First-principles data

r²SCAN+rVV10 predicts that C4H7N8NaO3 in P-1 has a bulk modulus of 27 GPa. r2SCAN gives Ca3Rh4Ga4 in I-43m a bulk modulus of 101 GPa. r²SCAN+U gives CdCo(AsO4)(OH) in Pnma, no. 62 a bulk modulus of 98 GPa. r2SCAN predicts that SrPtAgGa2 in P4/nmm, no. 129 has a bulk modulus of 83 GPa. r2SCAN gives MnCu5Ge2 in P4/mmm a bulk modulus of 127 GPa. In experiments on CuCrO2 (3-layer polytype, R-3m), the bulk modulus is 156 GPa (powder, synchrotron XRD in diamond anvil cell). r²SCAN+U predicts that CuCrO2 in C2/m, no. 12 has a bulk modulus of 173 GPa. r2SCAN predicts that Zr2TiSe4 in C2/m, no. 12 has a bulk modulus of 73 GPa. r2SCAN gives Li3GaN2 in Ia-3, no. 206 a bulk modulus of 108 GPa.